First-principles data

formula & space group & system & theory & remark & result & measured \\
\hline
CaPd(CO$_{3}$)$_{2}$ & R$\bar{3}$ & - & HSE06 & - & theoretical E$_{g}$^dir 3.30 eV & - \\
Ba$_{2}$InO$_{3}$I & P4/nmm & - & r²SCAN+rVV10 & - & avg. Bader vol. (Ba) 24.4 Å³; avg. Bader vol. (In) 12.6 Å³; avg. Bader vol. (O) 15.2 Å³; avg. Bader vol. (I) 45.2 Å³ & - \\
Gd2S3-type yttrium sesquioxide & - & at 5 GPa & HSE06 & - & theoretical E$_{g}$^dir 4.262 eV & Y2O3 (Ia-3) at ambient pressure: band gap = 5.7 eV \\
LaAlSn & I4$_{1}$md & - & r²SCAN & - & density of states at the Fermi level 0.14 per eV per atom & - \\
VHSeS & R3m & - & r²SCAN+rVV10 & - & avg. Bader vol. (V) 8.1 Å³; avg. Bader vol. (H) 3.8 Å³; avg. Bader vol. (Se) 23.0 Å³; avg. Bader vol. (S) 21.6 Å³ & - \\
Ni2Pt3Ag & P-3m1 & - & r²SCAN & - & L* value 85; CIELAB a* 0.00; b* (CIELAB color) 4; chroma C* 4 & - \\
Ca$_{5}$Si$_{2}$N$_{6}$ & C2/c & at 300 K & r²SCAN & - & κ$_{L}$,a 2.8 W/(m·K); lattice contribution to the b-axis thermal conductivity 2.0 W/(m·K); lattice part of the thermal conductivity along c 2.3 W/(m·K) & - \\
BaNiCuGe & R3m & - & r²SCAN & - & germanium electric field gradient (V$_{zz}$) 0.82 ×10²¹ V/m²; EFG asymmetry parameter η at the Ge site 0.00; size of the Ge NMR quadrupolar coupling C$_{Q}$ 3.88 MHz; highest zero-field quadrupole resonance frequency of the Ge nuclei 0.647 MHz & - \\
double perovskite strontium yttrium tantalate & - & - & r²SCAN & - & vibrational Helmholtz energy A$_{vib}$ at 50 K 56 meV per atom; vibrational Helmholtz energy A$_{vib}$ at 100 K 53 meV per atom; vibrational Helmholtz energy A$_{vib}$ at 200 K 42 meV per atom; vibrational Helmholtz energy A$_{vib}$ at 298 K 21 meV per atom; vibrational Helmholtz energy A$_{vib}$ at 600 K -79 meV per atom; vibrational Helmholtz energy A$_{vib}$ at 1000 K -269 meV per atom & - \\
L12 TaRh$_{3}$ & - & +1.2% uniaxial strain along [001] & r²SCAN & - & mean atomic volume 14 A^3/atom & unstrained TaRh3 (Pm-3m): volume = 14.38 Å³/atom (diffraction) \\
Mg$_{2}$ZnP$_{2}$ & P3m1 & Co$_\text{Mg}$ defect, site 1a at 0 0 0, in the growth that favours it most & r²SCAN with HSE06 band edges & further charges may be stable & energy of defect formation with the Fermi level at the gap centre 1.07 eV & - \\
IrSn$_{3}$S & C2/c & - & r²SCAN & - & number of electrons in occupied 5d states per Ir atom 8.1; mean energy of the filled iridium 5d states measured from the valence band edge -3.33 eV; number of electrons in occupied 5s states per Sn atom 1.6; mean energy of the filled tin 5s states measured from the valence band edge -7.40 eV; number of electrons in occupied 5p states per Sn atom 2.3; mean energy of the filled tin 5p states measured from the valence band edge -3.71 eV & - \\
AlFe$_{6}$GaSi$_{4}$ & I4/mmm & uniaxial [001] strain of +3%, laterally clamped & GGA-PBEsol & - & lowest ω$_{opt}$(Γ) (< 0 if imaginary) 128.6 cm⁻¹ & - \\
rock-salt stannous telluride & - & - & PBEsol+SOC & doubtful: it includes the strain energy of another functional's geometry & E − E(I4/mmm) -82.93 meV per atom & - \\
Rb$_{2}$KHTe & P4/mmm & - & r²SCAN with spin–orbit coupling & - & E$_{g}$ (r2SCAN+SOC) 2.73 eV & - \\
tungsten(IV) oxide (WO$_{2}$) & Fm$\bar{3}$m & temperature: 300 & r²SCAN+U & - & relative weight of four-phonon processes in the scattering of heat-conducting phonons at room temperature (r2SCAN+U Boltzmann transport) 1.6 %; mean free path at which the normalized cumulative κ$_{ph}$ reaches 0.5 at room temperature in r²SCAN+U BTE calculations 69.8 nm & - \\
amorphous Si50La39P11 oxide & - & - & r²SCAN+rVV10 & a learned potential made the glass & mean Born effective charge of lanthanum 4.03 e; mean Born effective charge of oxygen -1.92 e; mean Born effective charge of phosphorus 3.57 e; mean Born effective charge of silicon 3.24 e & - \\
KZnBe$_{3}$F$_{9}$ & P$\bar{6}$c2 & at 300 K & r²SCAN & - & median free path ℓ of the phonons that carry heat 9.1 nm; median phonon group velocity (heat-carrying modes) 2.6 km s⁻¹; thermal-conductivity-weighted median phonon lifetime 3.3 ps & - \\
TiSe2 & P63mc & - & r²SCAN+rVV10 & - & theoretical band-gap energy 0.0 eV & TiSe2 (1T, normal state (1x1x1), P-3m1): band gap = 0.08 eV (300 K, ARPES) \\
V$_{6}$NiRh$_{5}$ & Immm & - & r²SCAN & - & average QTAIM charge of V 1.01 e; average QTAIM charge of Ni -0.64 e; average QTAIM charge of Rh -1.08 e & - \\
CaNbO$_{3}$ & Pm$\bar{3}$m & on the lattice of CaVO3 & PBEsol+DMFT & - & largest local d moment surviving at long times in the paramagnet 0.061 μB; max. instantaneous d moment 1.508 μB; mass enhancement m*/m 1.122 & - \\
SrNi$_{2}$Rh & R$\bar{3}$m & - & r²SCAN & - & saturation magnetic polarisation J$_{s}$ 0.11 T; spin polarization P at the Fermi energy -74 % & - \\
Hf2Zn3Ga & Fmmm & - & r²SCAN & - & elastic stiffness C44 90.5 GPa; elastic stiffness C55 98.9 GPa; elastic stiffness C66 96.7 GPa & - \\
Y$_{5}$Si$_{2}$Te$_{2}$ & Cmce & - & r²SCAN+rVV10 & - & Drude plasma energy ħΩ_p 2.05 eV; √⟨v_F²⟩ 2.63 ×10⁵ m/s; ρ$_{0}$ × λ 33.3 ×10⁻¹⁶ Ω m²; lowest free-carrier plasma energy 1.82 eV; largest principal plasma frequency 2.23 eV; best-axis ρλ 29.4 ×10⁻¹⁶ Ω m² & - \\